Calculated properties

Cu2ZnSiTeSe3 in P1, no. 1
functional: r2SCAN+rVV10
magnetic moment: 0.00 μ_B/atom

(B4P5H20)(BF4) in P1, no. 1
functional: the Bethe-Salpeter equation (on r2SCAN's bands)
lowest singlet exciton binding energy from the Bethe–Salpeter equation: 1.732 eV
energy of the first bright exciton relative to the lowest singlet exciton: 0.000 meV
energy of the first non-dark singlet exciton relative to the lowest singlet: 0.000 meV
total oscillator strength of the first bright excitonic transition: 5.45 per nm³
oscillator strength of the first bright exciton along its strongest polarization direction: 16.4 per nm³
singlet–triplet exchange splitting of the lowest exciton: 506.0 meV

MoS2Br12 in C2/m, no. 12
functional: r2SCAN+U+rVV10
convex hull distance ΔE_hull: 53 meV per atom
density: 3.44 g/cm^3

Sr3Au4Si2 (strontium gold silicide) in C2/m, no. 12
functional: r2SCAN
average Bader volume per Sr atom: 19.2 Å^3
average Bader volume per Au atom: 30.6 Å^3
average Bader volume per Si atom: 22.5 Å^3

MgBiAsO4 in Cm, no. 8
functional: r2SCAN
remark: doubtful
reciprocal of the direction-averaged inverse hole effective mass: 3.418 m_e

ZnBeTe2 in Pna21
functional: the study of doping limits (r2SCAN, against HSE06's band edges)
p-type doping limit relative to the valence band maximum: -0.76 eV
EC − EF at the n-type doping limit: 0.98 eV

V3O5F in Amm2, no. 38
functional: r2SCAN+U
calculated band gap: 0.38 eV

A-site-ordered perovskite LaMn3Cr4O12
functional: r2SCAN+U
mass-specific isochoric heat capacity at 298 K: 0.521 J g⁻¹ K⁻¹

MgTi electrode on alumina
functional: r2SCAN
remark: a learned potential made the glass; this method failed a lab check: effective work function on HfO₂
effective gate work function φm,eff: 3.42 eV

orthorhombic Bi2SiO5 in Cmc21, no. 36
functional: r2SCAN shifted to the HSE06 gap
optical absorption edge at 1 μm⁻¹ (direct transitions only): 4.11 eV
calculated onset energy in excess of the band gap Eg: 0.09 eV
optical absorption edge at 10 μm⁻¹ (direct transitions only): 5.50 eV
α_direct at λ = 589 nm: 0.00 per μm
limiting efficiency of a 0.5-micrometre-thick solar cell based on the direct absorption spectrum: 0.0 %

Fe2Ir in Cmcm, (021) surface
functional: r2SCAN
E_vac − EF: 3.96 eV

C12H16Fe2N4O2S2 in Cc, no. 9
functional: r2SCAN+rVV10
mean Bader effective charge QB of N: -1.56 e
mean Bader effective charge QB of H: 0.07 e
mean Bader effective charge QB of Fe: 0.81 e
mean Bader effective charge QB of C: 0.55 e
mean Bader effective charge QB of O: -1.24 e
mean Bader effective charge QB of S: -0.33 e

BaMg5As4 in P-3m1, Nd on Ba's site, in the growth that favours it most
functional: r2SCAN with HSE06 band edges
defect formation energy at the valence band maximum (q = +1): -0.83 eV
defect formation energy at the valence band maximum (q = 0): 0.53 eV

V6MoRu5 intermetallic in Cmmm, no. 65
functional: r2SCAN
magnetic moment: 0.24 μ_B/atom

KGaH2 (potassium gallium hydride) in Cmcm, no. 63
functional: r2SCAN shifted to the HSE06 gap
calculated onset energy in excess of the band gap Eg: 0.01 eV
optical absorption edge at 10 μm⁻¹ (direct transitions only): 2.03 eV
limiting efficiency of a 0.5-micrometre-thick solar cell based on the direct absorption spectrum: 26.7 %

MoP2 (molybdenum phosphide) in Cmc21, no. 36, (001)-plane biaxial strain: -0.8%
functional: PBEsol+DMFT
calculated band gap: 0.00 eV
experiment: unstrained MoP2 (orthorhombic Cmc21): band gap = 0 eV (metallic, no gap)

MgZr5Sb3 (magnesium zirconium antimonide) in P63/mcm, no. 193
functional: r2SCAN
Fermi-level density of states g(EF) in the presence of SOC: 0.48 per eV per atom

C14H14O2S2 in C2/c
functional: r2SCAN+rVV10 shifted to the HSE06 gap
RI (long-wavelength limit): 1.85
ε_inf: 3.42
refractive index at a wavelength of 589 nm: 1.91
Δn(λ → ∞): 0.363
optical birefringence at 589 nm: 0.447
V-number: 17

Y6Ge2As3Te in C2/m, no. 12
functional: r2SCAN+rVV10
imaginary part of the interband dielectric function at 3 eV: 9.0
imaginary part of the interband dielectric function at 5 eV: 9.0

MgTi2O5 (magnesium titanium oxide) in C2/c, no. 15, electrons in the conduction band
functional: r2SCAN with spin–orbit coupling
maximum power factor divided by relaxation time at 300 K: 16 ×10¹⁰ W/(m K² s)
maximum power factor divided by relaxation time at 600 K: 28 ×10¹⁰ W/(m K² s)
maximum power factor divided by relaxation time at 900 K: 30 ×10¹⁰ W/(m K² s)

CuScS2 in C2/m
functional: r2SCAN
energy spacing of the two uppermost valence bands: 0.00 eV

Mg2Ta2VO8 in C2/c
functional: r2SCAN+U shifted to the HSE06 gap
RI (long-wavelength limit): 2.06
ε_inf: 4.24
refractive index at a wavelength of 589 nm: 2.15
Δn(λ → ∞): 0.036
optical birefringence at 589 nm: 0.024
optical absorption edge at 1 μm⁻¹ (direct transitions only): 2.66 eV

ordered Cd0.2Zn0.8O in R3m, no. 160, (0001)-plane biaxial strain: +3%
functional: MACE-MPA-0 (machine-learned potential)
strain energy per atom: 13.51 meV per atom
average in-plane stress (tensile positive): 5.315 GPa

PbTeF6 in P21/c, no. 14
functional: r2SCAN
energy spacing of the two uppermost valence bands: 0.00 eV

K2Ca3Si3O10 in C2/c, no. 15
functional: r2SCAN
r.m.s. amplitude of vibration of potassium parallel to the a axis at 298 K: 0.101 Å
r.m.s. amplitude of vibration of potassium parallel to the b axis at 298 K: 0.110 Å
K c-axis RMS displacement at 298 K: 0.101 Å
r.m.s. amplitude of vibration of calcium parallel to the a axis at 298 K: 0.084 Å
r.m.s. amplitude of vibration of calcium parallel to the b axis at 298 K: 0.081 Å
Ca c-axis RMS displacement at 298 K: 0.097 Å

Ti3VIr2 intermetallic in P-3m1, no. 164
functional: r2SCAN
V-site Vzz: -0.21 ×10²¹ V/m²
V-site field-gradient asymmetry parameter: 0.00
V NQCC (absolute value): 0.269 MHz
highest-frequency V NQR line: 0.058 MHz

Ba2VN3 (barium vanadium nitride) in Cmce, no. 64, O_N, 8f lattice site located at 0, 0.1, 0.37
functional: r2SCAN with HSE06 band edges
remark: further charges may be stable
transition level ε(+1/0) measured from the VBM: 2.33 eV

Zn4InGaO7 (zinc indium gallium oxide) in P63/mmc, no. 194
functional: r2SCAN
DOS effective mass md* of the conduction band: 0.23 m_e
effective density of states for electrons at T = 300 K: 2.7e+18 per cm³
energy separation to the next conduction band: 0.14 eV
valence-band hole effective mass: 2.4 m_e
hole DOS mass mdh: 4.6 m_e
effective density of states for holes at T = 300 K: 2.5e+20 per cm³

La2Ni4InAl intermetallic in P-3m1, no. 164
functional: r2SCAN
La 5d projected DOS at the Fermi level (states/eV per La atom): 0.65
La 4f projected DOS at the Fermi level (states/eV per La atom): 0.090
Ni 3d projected DOS at the Fermi level (states/eV per Ni atom): 0.48
In 5s projected DOS at the Fermi level (states/eV per In atom): 0.037
In 5p projected DOS at the Fermi level (states/eV per In atom): 0.59
Al 3p projected DOS at the Fermi level (states/eV per Al atom): 0.61

Ti2Cr2C3 (titanium chromium carbide) in C2/m, no. 12
functional: r2SCAN
lattice parameter a: 10.12 Å
lattice constant b: 2.971 Å
c: 5.083 Å
density: 5.384 g/cm^3
average nearest-neighbor distance ⟨dNN⟩: 1.986 Å
cell angle beta (conventional cell): 107.9 deg

SnTeSe3 in P63mc
functional: r2SCAN+rVV10
remark: has imaginary modes; without LO-TO splitting
maximum zone-center phonon frequency (no LO-TO splitting): 211 cm⁻¹

In6AlAs7 (indium aluminum arsenide) in R3m, no. 160
functional: r2SCAN
formation energy from the elements: -0.41 eV/atom